DFT results

Tl3Zr on amorphous SiO2 by r²SCAN with HSE06 band edges (remark: a learned potential made the glass; doubtful) → hole barrier 5.47 eV
ZrNbV2Ge2 (P4mm) by r²SCAN+SOC → volume 16.0 Å³/atom
In$_2$Ca$_3$Si$_3$O$_{12}$ (Ia$\bar{3}$d), antisite Ca on the In sublattice by r²SCAN with HSE06 band edges → unpaired electrons (charge +1) 0.00, unpaired electrons (charge 0) 1, unpaired electrons (charge -1) 0.00
chalcopyrite MgSiP$_2$ by HSE06 → calculated least direct gap 2.00 eV, calculated band gap with spin-orbit coupling 2.00 eV; vs experimental value: band gap 2.34 eV (chalcopyrite, UV-vis-NIR transmittance), band gap 2.2 eV
NaBS$_2$O$_8$ (P2/c), p-type transport by r²SCAN + SOC (remark: The holes are so heavy that they may hop rather than move in bands, which the calculation assumes) → Seebeck coefficient at 600 K (doping 1e+18 per cm³) 757 μV/K, Seebeck coefficient at 600 K (doping 1e+19 per cm³) 559 μV/K, Seebeck coefficient at 600 K (doping 1e+20 per cm³) 362 μV/K, Seebeck coefficient at 600 K (doping 1e+21 per cm³) 171 μV/K
KMnF$_3$(110) (Pm$\bar{3}$m) grown on GaAs(110) (F$\bar{4}$3m), fit 2 by r²SCAN+rVV10 with HSE06 band edges → valence offset (film less substrate) -2.35 eV, conduction offset (film less substrate) 1.42 eV
TlAgSn<sub>2</sub>Cl<sub>6</sub> (P1) by r²SCAN+rVV10 shifted to the HSE06 gap → onset of direct absorption at 1 per μm 3.47 eV, calculated onset above band gap 0.04 eV, onset of direct absorption at 10 per μm 4.06 eV, direct absorption at 589 nm 0.00 per μm, efficiency of an ideal solar cell 0.5 μm thick by direct absorption 1.3 %
FeRb$_2$F$_5$ (Pnma) by r²SCAN+U → elastic constant (C44) 22.2 GPa, elastic constant (C55) 19.9 GPa, elastic constant (C66) 19.4 GPa